Simulation summary

## GeO₉Rb₂Si₃ (P6₃/m, hexagonal), holes
HSE06+SOC results
S at carrier concentration 1e+18 cm⁻³ and T = 300 K: 695 μV/K
S at carrier concentration 1e+19 cm⁻³ and T = 300 K: 497 μV/K
S at carrier concentration 1e+20 cm⁻³ and T = 300 K: 300 μV/K
S at carrier concentration 1e+21 cm⁻³ and T = 300 K: 120 μV/K

## L12 Mg3In (Pm-3m)
rev-vdW-DF2 results
lowest zone-centre optic mode frequency (negative when imaginary): 123.1 cm^-1

## Mn₂RhTi (P4/mmm, tetragonal)
DFT-r2SCAN results
formation enthalpy: -0.42 eV per atom

## CaMgGe2O6 (C2/c), Eu on Ca's site
r2SCAN with HSE06 band edges results
ZPL energy for hole capture by the 0 charge state: 3.24 eV
Franck–Condon relaxation energy on hole trapping by the 0 charge state: 0.76 eV
mean energy of the phonons coupled to hole capture by a centre of charge 0: 56 meV
lower limit of the Huang-Rhys parameter for hole capture at q = 0: 13.6
classical activation energy for non-radiative capture of a hole by the defect with charge 0: 2.04 eV
photoluminescence peak energy for radiative recombination of a valence-band hole with the defect in charge state 0: 2.49 eV

## CaTiPb2O6 (F-43m), on the lattice of SrTiPb2O6
revPBE0 results
calculated minimum direct band gap: 4.189 eV

## Mg₃O₄Zn (P4/mmm, tetragonal), electrons
r2SCAN+SOC results
S at carrier concentration 1e+18 cm⁻³ and T = 900 K: -503 μV/K
S at carrier concentration 1e+19 cm⁻³ and T = 900 K: -307 μV/K
S at carrier concentration 1e+20 cm⁻³ and T = 900 K: -132 μV/K

## Ba₃HfO₉V₂ (C2, monoclinic)
r2SCAN+U results
V-site μ_spin magnitude (incl. SOC): 0.75 Bohr magnetons

## F₆PdZn (R-3, rhombohedral), In dopant on a Zn site
DFT-HSE06 results
remark: further charges may be stable
transition level ε(+1/0) measured from the VBM: 2.85 eV
donor ionization energy (+1/0): 1.02 eV

## BaO₂Zn (Cmcm, orthorhombic), holes
HSE06+SOC results
(PF/τ)_max (300 K): 13 ×10¹⁰ W/(m K² s)
(PF/τ)_max (600 K): 26 ×10¹⁰ W/(m K² s)
(PF/τ)_max (900 K): 45 ×10¹⁰ W/(m K² s)

## C₈H₇CuIN₃ (P-1, triclinic)
r2SCAN+rVV10 results
atomic volume: 11.1 A^3/atom
observed: volume = 11.83 Å³/atom (298 K, diffraction)

## Cr₃O₂₄P₆W (P1, triclinic)
r2SCAN+U results
Pugh's ratio B/G: 1.31
P-wave velocity V_P: 5.94 km/s
v_t: 3.66 km/s
average elastic wave velocity v_m: 4.04 km/s
θ_Debye: 516 K
lower limit of lattice thermal conductivity: 1.4 W/(m·K)

## Mn₂Ni₉W (P4/mmm, tetragonal)
DFT-r2SCAN results
average W Bader charge: 0.83 e
average Mn Bader charge: 0.69 e
average Ni Bader charge: -0.25 e